First-principles data

1. PdCo₂InSb (space group P3m1): GGA-PBEsol theoretical energy band gap 0.00 eV
2. ScMgAu₄ (space group C2/m): r2SCAN meta-GGA Re(ε) at 633 nm -4.2, optical dielectric constant (imaginary part, 633 nm) 16
3. ilmenite-type magnesium metagermanate (space group R3̄), -1.5% uniaxial deformation along [11̄00]: r2SCAN meta-GGA theoretical E_g (direct) 4.988 eV; vs observed: unstrained MgGeO3 (Pbca): optical gap 5.68 eV (polycrystal, 295 K, diffuse reflectance)
4. RuIr₁₁ (space group P3̄m1): r2SCAN meta-GGA net magnetic moment μ 0.00 μ_B/atom